* beryllium difluoride in I4$_{1}$/a, No. 88: r²SCAN0 volume per atom 16.7 Å^3/atom [observed: BeF2 (P6222): volume = 12.43 Å³/atom (diffraction)]
* intermetallic SrPt$_{2}$Zn$_{2}$ in I4/mmm, No. 139: r2SCAN volume per atom 19.7 Å^3/atom
* Sr2FeO3 in Immm: r2SCAN volume per atom 14.9 Å^3/atom
* TlPb$_{4}$Sb$_{3}$O$_{13}$ in R3m, No. 160: r2SCAN volume per atom 14.6 Å^3/atom
* Ag$_{2}$HgSiSe$_{4}$ in I-4, No. 82: HSE06 volume per atom 26.1 Å^3/atom
* iron orthoniobate in Pmmn, No. 59: r²SCAN+U volume per atom 11.1 Å^3/atom [observed: FeNbO4 (P2/c): volume = 10.82 Å³/atom (diffraction)]
* zinc-blende MgSe in F-43m, +3% biaxial strain in the (001) plane: PBEsol volume per atom 26.5 Å^3/atom
* NiGeTeO6 in P42nm: r²SCAN+U volume per atom 10.3 Å^3/atom
* cesium silver calcium bromide Cs$_{3}$Ag$_{2}$CaBr$_{9}$ in P-3m1, No. 164: r²SCAN+rVV10 volume per atom 32.8 Å^3/atom
* La$_{3}$RhPd$_{2}$InSn$_{2}$ in Amm2, No. 38: r2SCAN volume per atom 23.8 Å^3/atom
* chromium nickel phosphide CrNiP in P-62m, No. 189: r2SCAN volume per atom 11.9 Å^3/atom
* intermetallic CoIn$_{2}$ in Cmc2$_{1}$, No. 36, at 7.5 GPa: r2SCAN volume per atom 18.6 Å^3/atom [observed: CoIn2 (Fddd) at ambient pressure: volume = 18.46 Å³/atom (diffraction)]
* barium strontium copper selenide Ba$_{3}$SrCu$_{2}$Se$_{4}$ in P3, No. 143: r2SCAN volume per atom 30.4 Å^3/atom
* intermetallic Sr$_{3}$Au$_{2}$Sn$_{3}$ in Cmcm, No. 63: r2SCAN volume per atom 28.4 Å^3/atom
* intermetallic HfTi$_{2}$Tc in Immm, No. 71: r2SCAN volume per atom 17.4 Å^3/atom
* Hf5Sn3 in P63/mcm: r²SCAN+D4 volume per atom 21.7 Å^3/atom [observed: volume = 22.19 Å³/atom (diffraction)]
* Cd$_{2}$GeSiP$_{4}$ in I-4, No. 82: r2SCAN volume per atom 21.8 Å^3/atom
* vanadium molybdenum antimonide V$_{3}$Mo$_{3}$Sb$_{2}$ in R32, No. 155: PBEsol volume per atom 15.3 Å^3/atom
* TaS2 in R-3m, at 2 GPa: r²SCAN+D3(BJ) volume per atom 18.9 Å^3/atom [observed: TaS2 (Fmm2) at ambient pressure: volume = 35.06 Å³/atom (diffraction)]
* HfMo3C2N2 in P-3m1: MACE-MPA-0 (machine-learned potential) volume per atom 10.9 Å^3/atom
* intermetallic Pt$_{5}$Cu in P4/mmm, No. 123: SevenNet-l3i5 (machine-learned potential) volume per atom 15.0 Å^3/atom
* IrPd2Al8 in C2/m: r2SCAN volume per atom 15.8 Å^3/atom
* monoclinic WMnCa2O6 in #14: PBEsol volume per atom 11.8 Å^3/atom
* RuZn3 in Pmmm: r2SCAN volume per atom 13.7 Å^3/atom [observed: RuZn3 (I4/mmm): volume = 13.80 Å³/atom (293 K, diffraction)]